First-principles data

## tetragonal AgLiZnGeTe$_{4}$ (I$\bar{4}$)
r2SCAN results
atomic volume: 30.0 Å³/atom

## rhombohedral Cr$_{2}$(SO$_{4}$)$_{3}$ (R$\bar{3}$)
PBE+D3 results
remark: D3 may have made this false
atomic volume: 12.8 Å³/atom
experiment: volume 12.30 Å³/atom (diffraction)